DFT results

Within LDA, Cd₆S₂Se₃Te [Cm] (-0.8% biaxial strain in the (001) plane) is found to have a V/N of 27.2 Å³ per atom.
S₂SiY₃ [Immm] was studied in r2SCAN, where its V/N equals 22.6 Å³ per atom.
Within PBEsol, CoAgTe4 [P2/m] (at 1 GPa) is found to have a V/N of 23.5 Å³ per atom.
Co₄FeRu [Pmmm] was studied in PBEsol, where its V/N equals 10.9 Å³ per atom.
Within vdW-DF3-opt2, CuI [Pnma] is found to have a V/N of 26.0 Å³ per atom. In experiments on CuI (F-43m), the volume is 29.08 Å³/atom (diffraction).
AsGaO₂S [P4mm] was studied in PBEsol+D3(BJ), where its V/N equals 14.0 Å³ per atom.
MoNbS₅Zr [Cmcm] was studied in r2SCAN+rVV10, where its V/N equals 19.0 Å³ per atom.
ordered InP₀.₈As₀.₂ [Imm2] was studied in r2SCAN+D3(BJ), where its V/N equals 25.9 Å³ per atom.
Ag₂Cs₂PaTe₄ [C222] was studied in r2SCAN+rVV10, where its V/N equals 38.2 Å³ per atom.
C₅₀H₄₈N₆O₂ [P1̄] was studied in rVV10, where its V/N equals 9.4 Å³ per atom. As measured, it has a volume of 9.68 Å³/atom (100 K, diffraction).
Sc6PdAg5 [Cmmm] was studied in r2SCAN, where its V/N equals 19.6 Å³ per atom.
Within mBEEF, Ba₂C₄CaCdO₁₂ [Pm] is found to have a V/N of 13.7 Å³ per atom.